Calculated properties

| Compound | Symmetry | System | measured | Theory | Result |
|---|---|---|---|---|---|
| Rh₄MnMg₃ | Pmmm | - | - | r2SCAN meta-GGA | nearest neighbours (Mn–Rh) 2.60 Å; nearest neighbours (Mg–Rh) 2.66 Å |
| monoclinic ZrO₂ | P2₁/c | complex formed by a Nb-for-Zr substitution and a Sr-for-Zr substitution (Nb(Zr)–Sr(Zr)) | - | r2SCAN meta-GGA | metastable transition level above valence band (0/-1) 0.22 eV |
| K3Pa2PuTe6 | C2/m | - | - | HSE06 hybrid DFT | theoretical band gap 0.00 eV |
| Np₃TlRb₃S₈ | R-3m | - | - | r2SCAN+rVV10 | site moments (Tl) -0.06 μB; site moments (Np) 3.04 μB |
| Pb₂PoTe | R-3m | temperature: 300, bands: hse06, carriers: holes, doping: 19 | - | perturbation theory (r2SCAN) | electronic permittivity, as AMSET was given it 28.3 |
| Ca2PtGe3 | Cm | - | - | r2SCAN meta-GGA | nearest neighbours (Pt–Ge) 2.49 Å; nearest neighbours (Ca–Pt) 3.02 Å; nearest neighbours (Ca–Ge) 3.03 Å |
| ordered Cd₀.₅Hg₀.₅Se | Cm | biaxially strained by +0.75% in the (001) plane | - | B3PW91 | theoretical band gap 0.86 eV |
| Ir₂SrSiAs | I4mm | - | - | r2SCAN meta-GGA | permittivity at 633 nm (ε1) 5.2; permittivity at 633 nm (ε2) 17 |
| ordered GaSb₀.₅P₀.₅ | I-42d | C-for-P substitution (C(P)), growth conditions most conducive to defect formation | - | r2SCAN with HSE06 band edges | formation energy with Fermi level at valence band top (charge 0) 2.03 eV; formation energy with Fermi level at valence band top (charge -1) 2.05 eV |
| KF | Pm-3m | - | bulk modulus = 37 GPa (B2, high-pressure phase, extrapolated to zero pressure, static compression) | r2SCAN meta-GGA | bulk modulus 43 GPa |
| RuCuZnAl | Pmmm | - | - | r2SCAN meta-GGA | absorption of a small sphere in water (400 to 700 nm) 19 μm²/μm³; absorption of a small sphere in water (700 to 1350 nm) 6.8 μm²/μm³ |
| Be₄AgCu₅ | P4/m | spin-orbit: if heavy | - | r2SCAN meta-GGA | logarithmic mean energy of the phonons that couple 22.7 meV; London penetration depth without defects in r2SCAN, with any correction for spin-orbit coupling 31 nm; coherence length without defects in r2SCAN, with any correction for spin-orbit coupling 5776 nm; product of λ and the phonons' mean square energy in r2SCAN, with any correction for spin-orbit coupling 393 meV² |
| P6₃/mmc Ti₂InN(0001)/Fm-3m Au(111) | - | - | - | r2SCAN+rVV10 | work of separation 4.24 J/m²; shortest distance across 2.60 Å; contact potential -0.408 eV |
| NiLa | Cmcm | - | a = 3.907, b = 10.81, c = 4.396 Å (on the paper's own axes) | RPBE | lattice constant a 3.907 Å; lattice constant b 11.075 Å; lattice constant c 4.428 Å |
| OsCrO₄ | I4₁md | - | - | r2SCAN+U | density 8.14 g/cm³; states at Fermi level 0.22 per eV per atom |
| double perovskite MoZnBa₂O₆ | - | - | - | r2SCAN meta-GGA | formation energy -2.59 eV/atom |
| Au4In2SnSb | Fmmm | - | - | r2SCAN meta-GGA | interband ε2 (0.5 eV) 113; interband ε2 (0.75 eV) 47; interband ε2 (1 eV) 24; interband ε2 (1.25 eV) 20; interband ε2 (1.5 eV) 26; interband ε2 (2 eV) 25 |
| CuRh₅ | C2/m | (110) surface plane, 10.2 Å slab | - | HSE06 hybrid DFT | work function 4.44 eV |
| Ag4TiGeSe2Te4 | Cm | - | - | HSE06 hybrid DFT | theoretical band gap 0.64 eV |
| Ag₃AuPt₂ | P-3m1 | (0001) surface plane, 7.1 Å slab | - | DFT (PBEsol) | theoretical band gap 0.00 eV |
| K2BiIO6 | Fm-3m | - | - | r2SCAN meta-GGA | mean Bader basin volume (K) 17.6 Å³; mean Bader basin volume (Bi) 16.4 Å³; mean Bader basin volume (I) 8.5 Å³; mean Bader basin volume (O) 14.5 Å³ |
| Ga₂Pd₆Ni | Fmmm | - | - | r2SCAN meta-GGA | field gradient Vzz (Ni) -6.42 ×10²¹ V/m²; field gradient's asymmetry (Ni) 0.74; quadrupole coupling size (Ni) 25.1 MHz; highest NQR line (Ni) 13.7 MHz; field gradient Vzz (Ga) -1.96 ×10²¹ V/m²; field gradient's asymmetry (Ga) 0.86 |
| Hf2Ti4PtSb | Pm | - | - | DFT (PBEsol) | density of states within about 0.2 eV of the Fermi level 0.915 states/eV per atom |
| Bi₂PbTlCs | I-4m2 | - | - | r2SCAN+rVV10 | mean Bader basin volume (Cs) 40.2 Å³; mean Bader basin volume (Tl) 34.6 Å³; mean Bader basin volume (Pb) 35.9 Å³; mean Bader basin volume (Bi) 42.4 Å³ |
| In2Ga2PAs3 | Cmm2 | Pb substituting for In, 1 in 8 | - | r2SCAN meta-GGA | lattice constant a 8.243 Å; lattice constant b 8.277 Å; lattice constant c 5.917 Å; mean distance from the doped site to its 4 nearest neighbours 2.739 Å; change in volume per atom 1.590 % |
| SnGe₂SeTe₂ | Immm | - | - | HSE06 hybrid DFT | theoretical smallest direct gap 0.384 eV |
| Sn₃Pt₄MnBa₂ | P-4m2 | - | - | r2SCAN meta-GGA | net magnetic moment 0.00 μB/atom |
| BiSnIn₅Sb₂Te | P1 | - | - | DFT (PBEsol) | shear modulus (Hill average) 17.21 GPa; Young's modulus (Hill average) 44.87 GPa; highest zone-centre vibration of the computed cell 183.3 cm⁻¹; energy of mixing from In5SnSb3Te and In5SnBi3Te in the P1 structure 0.803 meV/atom; Poisson's ratio (Hill average) 0.304; longitudinal speed of sound in a polycrystal 3.215 km/s |
| CuBaP | P-6m2 | - | - | r2SCAN meta-GGA | gap slope with pressure -7.6 meV/GPa; theoretical gap slope with log volume 0.48 eV; theoretical least direct gap slope with log volume -0.19 eV; hydrostatic bulk modulus 63.4 GPa |
| LiNbO3-type TiZnO₃ | R3c | biaxially strained by +3% in the (0001) plane | - | DFT (PBEsol) | lowest optical phonon at the zone centre (negative if imaginary) 110.3 cm⁻¹; mean electronic relative permittivity 6.241; long-wavelength refractive index (mean over directions) 2.498; birefringence (extraordinary less ordinary index) -0.232 |
| SrB₂S₄ | P2₁/c | H at an interstitial site (Hᵢ) | - | HSE06 hybrid DFT | transition level above valence band (+1/-1) 1.45 eV; transition level below conduction band (+1/-1) 2.37 eV |
| Li₂HPO₄ | Pmn2₁ | - | - | r2SCAN meta-GGA | electron density of states mass 0.57 m_e; effective density of conduction states at 300 K 1.1e+19 per cm³; distance to the next conduction band 2.08 eV; hole mass 5.1 m_e; hole density of states mass 5.0 m_e; effective density of valence states at 300 K 2.8e+20 per cm³ |